A Rh self-interstitial in Ba$_4$RhSbO$_8$ in Cmmm was studied in r2SCAN with HSE06 band edges (remark: further charges may be stable), where its zero phonon line (electron capture at charge +2) equals 1.11 eV, its relaxation energy (electron capture at charge +2) equals 0.54 eV, its mean phonon energy (electron capture at charge +2) equals 57 meV, its lower bound on the Huang Rhys factor (electron capture at charge +2) equals 9.4, its classical barrier to nonradiative capture (electron capture at charge +2) equals 0.15 eV and its emission peak if radiative (electron capture at charge +2) equals 0.57 eV.
Y$_2$Cu$_4$GaSi$_3$ in P$\bar{4}$m2 was studied in r2SCAN meta-GGA, where its states at the Fermi level equals 0.29 per eV per atom.
Within r2SCAN+rVV10 with HSE06 band edges, InSb(110)/orthorhombic SrZrO$_3$(001) is found to have a valence offset (film less substrate) of 3.48 eV and a conduction offset (film less substrate) of -1.74 eV.
hexagonal TiB$_2$ was studied in AM05, where its volume equals 8.4 Å³/atom. Measurements on it find a volume of 8.55 Å³/atom (diffraction).
Within HSE06 hybrid DFT, CaRhO$_6$Br in P312 (in the unit cell of SrRhO$_6$Br) is found to have a calculated band gap of 2.36 eV.
Within r2SCAN meta-GGA, V$_4$Au$_2$CN in P$\bar{3}$m1 is found to have a field gradient Vzz (N) of -0.25 ×10²¹ V/m², a field gradient's asymmetry (N) of 0.00, a quadrupole coupling size (N) of 0.125 MHz and a highest NQR line (N) of 0.094 MHz.
Within r2SCAN meta-GGA, Sr$_2$AuIn$_8$ in P4/mmm is found to have an absorption of a small sphere in water (400 to 700 nm) of 13 μm²/μm³ and an absorption of a small sphere in water (700 to 1350 nm) of 2.6 μm²/μm³.
Within r2SCAN meta-GGA, YCo$_6$As$_4$ in P$\bar{6}$m2 is found to have a states at the Fermi level of 0.41 per eV per atom.
ZrNi$_2$Ga on an α-Ga$_2$O$_3$(0001) substrate was studied in r2SCAN meta-GGA, where its interface energy equals -1.12 J/m².
AuGeSiP$_3$ in Cm (evaluated at temperature T = 300 K) was studied in r2SCAN meta-GGA (remark: metallic, and in good metals electrons carry most of the heat; the lattice part leaves out scattering by electrons, so may be too high), where its lattice thermal conductivity equals 7.4 W/(m K), its isotopically pure lattice thermal conductivity equals 7.5 W/(m K), its lattice thermal conductivity in 100 nm grains equals 3.4 W/(m K), its lattice thermal diffusivity equals 4.1 mm²/s, its isochoric heat capacity equals 1.81 MJ/(m³ K) and its heat capacity weighted anharmonic linewidth percent of frequency equals 1.4.
Within r2SCAN+DMFT at 600 K with a fixed double counting, paramagnetic, Th$_2$MnCoC$_2$H$_2$ in P4$_2$/mnm (double counting: fixed, bands: r2scan, kelvin: 600) is found to have a paramagnet's gap by DMFT of 0.0 eV, a paramagnet's largest lasting local moment along one axis by DMFT of 0.55 μB and a largest instantaneous local moment along one axis by DMFT of 1.96 μB.
Within r2SCAN meta-GGA, ZrFeIn5 in P4/mmm is found to have a field gradient Vzz (Zr) of -1.56 ×10²¹ V/m², a field gradient's asymmetry (Zr) of 0.00, a quadrupole coupling size (Zr) of 6.65 MHz, a highest NQR line (Zr) of 2.00 MHz, a field gradient Vzz (Fe) of 1.37 ×10²¹ V/m² and a field gradient's asymmetry (Fe) of 0.00.